1. Co5Ga4Al (P4/mmm): DFT (r2SCAN) field gradient Vzz (Al) 0.58 ×10²¹ V/m², field gradient's asymmetry (Al) 0.00, quadrupole coupling size (Al) 2.04 MHz, highest NQR line (Al) 0.612 MHz
2. C14H14Cl2N4Zn (#4), Cl-site Se, site 2a: 0.39 0.02 0.13: hybrid DFT (HSE06) transition level above valence band (+1/0) 0.98 eV, transition level below conduction band (+1/0) 4.30 eV, transition level above valence band (0/-1) 2.91 eV, transition level below conduction band (0/-1) 2.37 eV
3. SrTiO3 (110)/CaF2 (110) heterointerface: r2SCAN+rVV10 with HSE06 band edges valence offset (film less substrate) 3.13 eV, conduction offset (film less substrate) -3.03 eV
4. Ni2LaSbAs (#63): DFT (PBEsol) lowest optical phonon at the zone centre (negative if imaginary) -46.32 cm⁻¹
5. ZrW14Mo (Cmmm): DFT (r2SCAN) states at Fermi level with spin-orbit coupling 0.35 per eV per atom
6. BaGe2O5 (Cmce): hybrid DFT (HSE06) computed band gap 3.96 eV
7. alumina trihydrate (Al(OH)3) (#19): DFT (r2SCAN) (remark: without LO-TO splitting) top optical phonon 3603 cm-1; vs experiment: Al(OH)3 (gibbsite, P21/c): highest zone-centre phonon 3620 cm⁻¹ (powder, infrared spectroscopy)
8. Ru4Si3 (Pnma), at 300 K: DFT (r2SCAN) median free path (heat carriers) 18 nm, median speed (heat carriers) 3.0 km/s, median lifetime (heat carriers) 5.7 ps